Crystal & Space group & System & Method & Remark & Result & expt. \\
\hline
Cu2S2Se2SiZn & Fmm2, No. 42 & -1% biaxial strain in the (001) plane & HSE06 & - & lowest optical phonon at the zone centre (negative if imaginary) 72.08 cm⁻¹ & - \\
ordered HfSe1.5S0.5 & P-3m1, No. 164 & electrons & r2SCAN + SOC & The undoped crystal's own electrons and holes change the coefficient by 10 μV/K or more up to 10¹⁸ per cm³ at 600 K and up to 10¹⁹ at 900 K, and the second set's often at heavier doping and lower temperature too. Those values hang on the gap, and on giving electrons and holes the same relaxation time. r2SCAN usually makes a gap too narrow. HSE06 gives these bands a gap of 1.05 eV & Seebeck coefficient at 900 K (doping 1e+18 per cm³) -87 μV/K; Seebeck coefficient at 900 K (doping 1e+19 per cm³) -461 μV/K; Seebeck coefficient at 900 K (doping 1e+20 per cm³) -323 μV/K; Seebeck coefficient at 900 K (doping 1e+21 per cm³) -158 μV/K & - \\
wurtzite CSi & - & - & GFN1-xTB (tight binding) & - & bulk modulus 203 GPa & CSi (β, F-43m): bulk modulus 220 GPa \\
TiTaMnFe & P4mm & - & r2SCAN + SOC & - & orbital moments (spins along c, Ti) -0.002 μB; orbital moments (spins along a, Ta) -0.007 μB & - \\
C3H12BN & P21/c, No. 14 & - & r2SCAN+rVV10 & - & volume 8 Å³ per atom & volume 8.49 Å³/atom (93 K, diffraction) \\
DyCo2Si2 & I4/mmm & - & r2SCAN & - & reflectance (450 nm) 42 %; reflectance (550 nm) 42 %; reflectance (633 nm) 49 %; reflectance (650 nm) 50 % & - \\
YScNi4 & F-43m & - & r2SCAN & metallic, and in good metals electrons carry most of the heat & bulk over shear modulus 2.49; longitudinal sound speed 5.49 km/s; transverse sound speed 2.81 km/s; mean sound speed 3.14 km/s; Debye temperature 386 K; minimum lattice thermal conductivity 1.1 W/(m K) & - \\
BrCl2K3 & P-3m1, No. 164 & (10-12) facet & r2SCAN+rVV10 & - & surface ionization energy 6.1 eV & - \\
ordered HgSe0.25S0.75 & Pmn21, No. 31 & (010) facet, top layer Hg2S2, then Hg2SeS & r2SCAN+rVV10 & - & tensile surface stress averaged over directions 0.0 N/m & - \\
As2Ba2OSr2 & I4/mmm, No. 139 & - & HSE06 & - & electronic permittivity 6.91; refractive index 2.63; birefringence 0.152; reflectance below the gap 0.201; electronic polarisability 32.5 Å³ per formula unit & - \\
GaMgZn & Amm2, No. 38 & - & r2SCAN & - & unscreened plasma energy of free electrons 6.81 eV; least unscreened plasma energy over polarisations 6.43 eV; lowest plasmon 12.98 eV; plasmonic quality −ε1/ε2 at 633 nm 0.46; sunlight absorbed by an opaque piece 25 %; daylight through a 10 nm film 14 % & - \\
P42/nmc ZrO2(001) on P42/mnm ZnF2(100) & - & - & r2SCAN+rVV10 & - & work of separation 1.58 J/m²; shortest distance across 1.89 Å; interface dipole 0.03 eV & - \\